Simulation summary

Formula; Space group; System; Method; Remark; Result; measured
Zr₂Si (zirconium silicide); I4/mcm, no. 140; -; DFT-PBEsol; -; volume per atom 18.9 Å³ per atom; volume = 19.39 Å³/atom (diffraction)
I-4 Cu2ZnSnS4(100) on I4/mmm BaO2(001); -; -; r2SCAN+rVV10; -; minimum atom–atom distance between film and substrate 2.88 angstrom; -
Al2B4PAs5; Cm; -; TASK; -; hole eff. mass (directional harmonic avg.) 0.325 mₑ; -
Cs₃NaHg₂Cl₈ (cesium sodium mercury chloride); P3̄m1, no. 164; -; r2SCAN+rVV10; -; "energy above the convex hull 39 meV per atom; energy of cohesion 2.78 eV/atom; D_calc 4.02 g/cm^3; E_form (SOC) -1.676 eV/atom"; -
TlGa2Cl8; C2/m; -; r2SCAN+rVV10; -; "conduction-band effective mass along the bc-plane normal 3.8 mₑ; effective electron mass in the c direction 19 mₑ; me* along b 28 mₑ"; -
Ag₂ZnSnTe₄ (silver zinc tin telluride); I4̄, no. 82; (0 0 1)-oriented surface, half a plane of AgZn termination above 2 Te, from the bulk band edges; hybrid DFT (HSE06); -; VBM depth below vacuum 5.25 eV; -
a-Al₀.₄₇Y₀.₂₆Si₀.₁₄B₀.₁₃O₀.₉₂N₀.₄₃; -; -; r2SCAN+rVV10; a learned potential made the glass; "longitudinal sound speed cL 6.68 km s⁻¹; transverse sound speed cT 3.66 km s⁻¹"; -
BaZnCr₂O₈ (barium zinc chromium oxide); R3̄, no. 148; calculated at 300 K; DFT (r2SCAN); -; "100 × F_cubic/F_harmonic at classical thermal displacements 14; Γ_4ph as a percentage of Γ_total for heat-carrying phonons 12; 100 × κC/(κP + κC) 16"; -